When Hf3Zr3Co4 (Amm2) is calculated with r²SCAN, the resistivity times mean free path along worst axis is 42.2 ×10⁻¹⁶ Ω m² and the spin polarisation of current is -7 %.
We ran r²SCAN on orthorhombic IrTi₂Hf (Immm, #71) and found that its sizes of spin moments (with spin-orbit coupling, Ti) is 0.49 μB.
When orthorhombic HfSc₃N₄ (Cmmm, #65) (-1% strain applied along the [001] axis) is calculated with MACE-MPA-0 (machine-learned potential), the energy relative to the unstrained cell is 1.555 meV/atom and the uniaxial stress, positive in tension is -4.386 GPa.
We ran r2SCAN+rVV10 on a-Si₂₄.₂Mg₁₇.₅O₄₃.₁N₁₅.₂ (remark: a learned potential made the glass; this method failed its lab check; its conductivities tend to be low) and found that its Allen-Feldman thermal conductivity at 300 K is 1.11 W/(m K) and its thermal diffusivity at 300 K is 0.505 mm²/s.
We ran r²SCAN on tetragonal Ag₆LaSi₂ (P4/mmm, #123) and found that its nearest neighbours (Si–Si) is 2.35 Å, its nearest neighbours (Ag–Si) is 2.59 Å, its nearest neighbours (Ag–Ag) is 2.89 Å and its nearest neighbours (La–Si) is 3.26 Å.
We ran PBEsol on monoclinic ZnAg₂SiS₂Te₂ (C2, #5) (remark: doubtful) and found that its mean electronic relative permittivity is 9.370 and its long-wavelength refractive index (mean over directions) is 3.061.
When the (100) surface of Mg2CdZn2Te5 (I-4m2) (8.9 Å film) is calculated with HSE06, the computed smallest direct gap is 2.647 eV.
We ran r²SCAN on monoclinic Sn₂Au₂Sr (P2₁/m, #11) and found that its electrons per atom (filled shells, Au 5d) is 9.7, its band centre from the Fermi level (filled shells, Au 5d) is -5.00 eV, its electrons per atom (filled shells, Sn 5s) is 1.6, its band centre from the Fermi level (filled shells, Sn 5s) is -7.37 eV, its electrons per atom (filled shells, Sn 5p) is 3.1 and its band centre from the Fermi level (filled shells, Sn 5p) is -3.01 eV.
When orthorhombic ZrNAt (Pmmn, #59) is calculated with HSE06, the computed band gap is 1.55 eV.
When monoclinic AmAlBa₂O₅ (P2₁, #4) is calculated with HSE06, the computed least direct gap is 2.72 eV.
We ran r²SCAN on tetragonal Cd₂SrGe₂ (I4/mmm, #139) and found that its volume is 23.9 Å³/atom. Experiment gives it a volume of 24.18 Å³/atom (diffraction).
We ran r²SCAN on cubic AuAgHfMg (F4̄3m, #216) and found that its reflectance (450 nm) is 36 %, its reflectance (550 nm) is 41 %, its reflectance (633 nm) is 53 % and its reflectance (650 nm) is 55 %.
When triclinic ZnPO₃F (P1̄, #2) is calculated with r²SCAN, the shear modulus is 15.2 GPa, the Young's modulus is 38.6 GPa, the Poisson ratio is 0.27, the density is 3.27 g/cm³, the hydrostatic bulk modulus is 14.0 GPa and the universal anisotropy index is 9.7.
We ran PBEsol on tetragonal InNiLa₂C (P4/mmm, #123) and found that its volume is 21.7 Å³/atom.
When Nb3Sb (Pm-3n) (+2.4% biaxial strain in the (110) plane, other dimensions held) is calculated with PBEsol, the electron-phonon coupling constant λ is 0.341 and the electrons' mean free path at 300 K is 4.825 nm. As measured, unstrained Nb3Sb (A15, Pm-3n) has an electron–phonon coupling constant of 0.3.
We ran HSE06 on orthorhombic AlLu₂Si₂ (Immm, #71) and found that its volume is 19.1 Å³/atom. When it is measured, the volume is 19.07 Å³/atom (diffraction).
We ran r²SCAN on Hf3ZrCN3 (Pm-3m) and found that its states at Fermi level with spin-orbit coupling is 0.27 per eV per atom and its cohesive energy with spin-orbit coupling is 7.45 eV/atom.
When Cu2OF2 (Fddd) is calculated with r2SCAN+U, the nearest neighbours (Cu–O) is 1.90 Å and the nearest neighbours (Cu–F) is 1.94 Å.
We ran r2SCAN+rVV10 on Pnnm NiSb2(110) on P212121 As2O5(101) (remark: this method failed a lab check: work of separation) and found that its work of separation is 1.30 J/m².
We ran r2SCAN with HSE06 band edges on a Li-on-Sm antisite defect in trigonal SmLi₃Sb₂ (P3̄m1, #164) (Δμ at the growth limit of lowest defect ΔHf) (remark: further charges may be stable) and found that its formation energy with Fermi level in mid gap is 0.43 eV.
When CoCrO3 (R-3) is calculated with HSE06, the volume is 9.0 Å³/atom.
When rhombohedral Os₄PoTe₇ (R3, #146) is calculated with r2SCAN+rVV10, the volume is 22.4 Å³/atom.
We ran r2SCAN+rVV10 on monoclinic InTeO₃Br (P2₁/c, #14) and found that its bulk over shear modulus is 1.54, its longitudinal sound speed is 3.64 km/s, its transverse sound speed is 2.15 km/s, its mean sound speed is 2.38 km/s, its Debye temperature is 274 K and its minimum lattice thermal conductivity is 0.66 W/(m K).
When a neutral P-on-Ga antisite defect (site 1 of 5) in orthorhombic AlGa₅P₃Sb₃ (Pmm2, #25) (24-atom supercell) is calculated with r2SCAN+D3(BJ), the computed gap between filled and empty levels is 0.000 eV.